Computed values

| Compound | Symmetry | Case | Functional | Remark | Result | measured |
|---|---|---|---|---|---|---|
| LuNi4Cd | F-43m | - | r2SCAN | - | energy above the convex hull 0.0 meV/atom; energy of cohesion 4.34 eV/atom; total density of states (TDOS) at EF 0.67 per eV per atom; bare electronic specific heat coefficient γ 9.42 mJ/(mol K²); density ρ 10.55 g cm⁻³ | - |
| VTe | P4/nmm | - | r²SCAN+rVV10 | - | vibrational contribution to the entropy at 50 K 10.0 J/(mol K); vibrational contribution to the entropy at 100 K 26.4 J/(mol K); vibrational contribution to the entropy at 200 K 52.4 J/(mol K); vibrational contribution to the entropy at 298 K 70.4 J/(mol K); vibrational contribution to the entropy at 600 K 104.0 J/(mol K); vibrational contribution to the entropy at 1000 K 129.2 J/(mol K) | - |
| Sc6FeCo | I4/mmm | - | r2SCAN | - | energy above the convex hull 69 meV/atom; energy of cohesion 4.24 eV/atom; total density of states (TDOS) at EF 0.63 per eV per atom; bare electronic specific heat coefficient γ 11.84 mJ/(mol K²); density ρ 3.88 g cm⁻³ | - |
| BaCoIrP2 | I-4m2 | - | r2SCAN | - | energy above the convex hull 28 meV/atom; energy of cohesion 5.04 eV/atom; total density of states (TDOS) at EF 0.56 per eV per atom; bare electronic specific heat coefficient γ 6.55 mJ/(mol K²); density ρ 7.95 g cm⁻³; DFT+SOC formation energy -0.901 eV/atom | - |
| Fr2CrI6 | Fm-3m | - | r²SCAN+U+rVV10 | - | energy above the convex hull 46 meV/atom; total density of states (TDOS) at EF 0.99 per eV per atom; bare electronic specific heat coefficient γ 21.06 mJ/(mol K²); density ρ 5.63 g cm⁻³; DFT+SOC formation energy -1.026 eV/atom | - |
| LaRhSn | C2/m | - | r2SCAN | - | energy above the convex hull 0.0 meV/atom; energy of cohesion 5.15 eV/atom; total density of states (TDOS) at EF 0.33 per eV per atom; bare electronic specific heat coefficient γ 2.37 mJ/(mol K²); density ρ 8.16 g cm⁻³; DFT+SOC formation energy -0.935 eV/atom | LaRhSn (P-62m): Sommerfeld coefficient 11.16 mJ/(mol K²) (from the heat capacity, on a single crystal) |
| BaIrAuSb2 | P4/nmm | - | r²SCAN+rVV10 | - | energy above the convex hull 63 meV/atom; energy of cohesion 4.55 eV/atom; total density of states (TDOS) at EF 0.37 per eV per atom; bare electronic specific heat coefficient γ 4.35 mJ/(mol K²); density ρ 10.51 g cm⁻³; DFT+SOC formation energy -0.694 eV/atom | - |
| BaCo2Al9 | P6/mmm | - | r2SCAN | - | energy above the convex hull 0.0 meV/atom; energy of cohesion 4.07 eV/atom; total density of states (TDOS) at EF 0.13 per eV per atom; bare electronic specific heat coefficient γ 3.7 mJ/(mol K²); density ρ 3.89 g cm⁻³ | - |
| Ba2GeTe2Se2 | P21/m | - | r²SCAN+rVV10 | - | constant-volume heat capacity at 50 K 93.8 J/(mol K); constant-volume heat capacity at 100 K 138.6 J/(mol K); constant-volume heat capacity at 200 K 163.1 J/(mol K); constant-volume heat capacity at 298 K 168.7 J/(mol K); constant-volume heat capacity at 600 K 172.9 J/(mol K); constant-volume heat capacity at 1000 K 174.3 J/(mol K) | - |
| NiRh4 | I4/m | - | r2SCAN | - | energy above the convex hull 26 meV/atom; energy of cohesion 5.26 eV/atom; total density of states (TDOS) at EF 1.28 per eV per atom; bare electronic specific heat coefficient γ 15.10 mJ/(mol K²); density ρ 11.83 g cm⁻³ | - |
| FeRh5Ga2 | I4/mmm | - | r2SCAN | - | energy above the convex hull 77 meV/atom; energy of cohesion 5.07 eV/atom; total density of states (TDOS) at EF 0.65 per eV per atom; bare electronic specific heat coefficient γ 12.16 mJ/(mol K²); density ρ 10.84 g cm⁻³ | - |
| HfV2S3Se3 | P3m1 | - | PBEsol+DMFT | - | electronic heat capacity coefficient 51.228 mJ/(mol K²) | - |
| ScMnRu2C | P4/mmm | - | r2SCAN | - | energy above the convex hull 15 meV/atom; energy of cohesion 5.82 eV/atom; total density of states (TDOS) at EF 0.42 per eV per atom; bare electronic specific heat coefficient γ 4.90 mJ/(mol K²); density ρ 7.92 g cm⁻³ | - |
| CsHoCoSe3 | Cmcm | - | r²SCAN+rVV10 | - | vibrational contribution to the entropy at 50 K 42.6 J/(mol K); vibrational contribution to the entropy at 100 K 105.0 J/(mol K); vibrational contribution to the entropy at 200 K 193.2 J/(mol K); vibrational contribution to the entropy at 298 K 249.6 J/(mol K); vibrational contribution to the entropy at 600 K 352.2 J/(mol K); vibrational contribution to the entropy at 1000 K 428.4 J/(mol K) | - |
| Mn2RhPt5 | Pbam | - | r2SCAN | - | energy above the convex hull 10 meV/atom; energy of cohesion 5.51 eV/atom; total density of states (TDOS) at EF 0.71 per eV per atom; bare electronic specific heat coefficient γ 13.36 mJ/(mol K²); density ρ 16.74 g cm⁻³; DFT+SOC formation energy -0.456 eV/atom | - |
| amorphous Si54P30Ti16 oxide | - | - | r²SCAN+rVV10 | a learned potential made the glass | S_vib(300 K) 1.80 k_B per atom; zero-point energy 101 meV/atom | - |
| titanium tetrafluoride (TiF4) | C2/c | - | r²SCAN+rVV10 | - | constant-volume heat capacity at 50 K 22.5 J/(mol K); constant-volume heat capacity at 100 K 50.5 J/(mol K); constant-volume heat capacity at 200 K 82.5 J/(mol K); constant-volume heat capacity at 298 K 98.5 J/(mol K); constant-volume heat capacity at 600 K 116.0 J/(mol K); constant-volume heat capacity at 1000 K 121.5 J/(mol K) | TiF4 (Pnma): heat capacity 114 J/(mol K) |
| W2RhIr5 | Amm2 | - | r2SCAN | - | energy above the convex hull 0.0 meV/atom; energy of cohesion 7.48 eV/atom; total density of states (TDOS) at EF 0.54 per eV per atom; bare electronic specific heat coefficient γ 10.24 mJ/(mol K²); density ρ 20.67 g cm⁻³; DFT+SOC formation energy -0.352 eV/atom | - |
| amorphous Cu15P5W80 | - | - | r2SCAN | a learned potential made the glass | total density of states (TDOS) at EF 0.61 per eV per atom; band-structure Sommerfeld coefficient γ_band 1.7 ×10⁻⁴ k_B/K per atom | - |
| RuIr2 | I4/mmm | - | r2SCAN | - | energy above the convex hull 9 meV/atom; energy of cohesion 6.88 eV/atom; total density of states (TDOS) at EF 0.81 per eV per atom; bare electronic specific heat coefficient γ 5.76 mJ/(mol K²); density ρ 19.24 g cm⁻³; DFT+SOC formation energy -0.044 eV/atom | - |
| Sc7Fe2Te2 | Imm2 | - | PBEsol+DMFT | - | electronic heat capacity coefficient 36.19 mJ/(mol K²) | - |
| CaPt2Zn3 | P6/mmm | - | r2SCAN | - | energy above the convex hull 24 meV/atom; energy of cohesion 3.68 eV/atom; total density of states (TDOS) at EF 0.33 per eV per atom; bare electronic specific heat coefficient γ 4.68 mJ/(mol K²); density ρ 9.99 g cm⁻³; DFT+SOC formation energy -0.682 eV/atom | - |
| ZrNbCN | Pmma | (001) biaxial strain, ε = -0.5% | PBEsol+DMFT | - | electronic heat capacity coefficient 1.864 mJ/(mol K²) | - |
| TiNb3S6 | P6_322 | - | r2SCAN | - | energy above the convex hull 0.0 meV/atom; energy of cohesion 5.64 eV/atom; total density of states (TDOS) at EF 0.04 per eV per atom; bare electronic specific heat coefficient γ 0.9 mJ/(mol K²); density ρ 4.73 g cm⁻³ | - |
| Co2Pt2NiAl | C2/m | +1.5% uniaxial strain along [001] | PBEsol+DMFT | - | electronic heat capacity coefficient 67.38 mJ/(mol K²) | - |
| Ta2NiAl3 | P6_3/mmc | under 10 GPa pressure | PBEsol+DMFT | - | electronic heat capacity coefficient 4.152 mJ/(mol K²) | - |
| Rb2Al2Si3O10 | Fdd2 | - | r2SCAN | - | vibrational contribution to the entropy at 50 K 46 J/(mol K); vibrational contribution to the entropy at 100 K 114 J/(mol K); vibrational contribution to the entropy at 200 K 233 J/(mol K); vibrational contribution to the entropy at 298 K 332 J/(mol K); vibrational contribution to the entropy at 600 K 561 J/(mol K); vibrational contribution to the entropy at 1000 K 758 J/(mol K) | - |
| Zr5Sn3Se | P6_3/mcm | - | r2SCAN | - | energy above the convex hull 0.0 meV/atom; energy of cohesion 5.41 eV/atom; total density of states (TDOS) at EF 0.36 per eV per atom; bare electronic specific heat coefficient γ 7.65 mJ/(mol K²); density ρ 7.60 g cm⁻³; DFT+SOC formation energy -0.887 eV/atom | - |
| Y2Rh3Ir2B4 | Fmmm | - | r2SCAN | - | energy above the convex hull 2 meV/atom; energy of cohesion 6.61 eV/atom; total density of states (TDOS) at EF 0.35 per eV per atom; bare electronic specific heat coefficient γ 9.1 mJ/(mol K²); density ρ 10.13 g cm⁻³; DFT+SOC formation energy -0.820 eV/atom | - |
| Ba2Pd4ZnSn3 | P-4m2 | - | r2SCAN | - | energy above the convex hull 46 meV/atom; energy of cohesion 3.87 eV/atom; total density of states (TDOS) at EF 0.53 per eV per atom; bare electronic specific heat coefficient γ 12.6 mJ/(mol K²); density ρ 7.83 g cm⁻³; DFT+SOC formation energy -0.695 eV/atom | - |
| amorphous Hf65Zr19Y11Ti5 oxide | - | - | r²SCAN+rVV10 | a learned potential made the glass | S_vib(300 K) 2.39 k_B per atom; zero-point energy 67.4 meV/atom | - |
| LiY6Al5 | Cmmm | - | r2SCAN | - | energy above the convex hull 4 meV/atom; energy of cohesion 4.09 eV/atom; total density of states (TDOS) at EF 0.40 per eV per atom; bare electronic specific heat coefficient γ 11.4 mJ/(mol K²); density ρ 3.95 g cm⁻³ | - |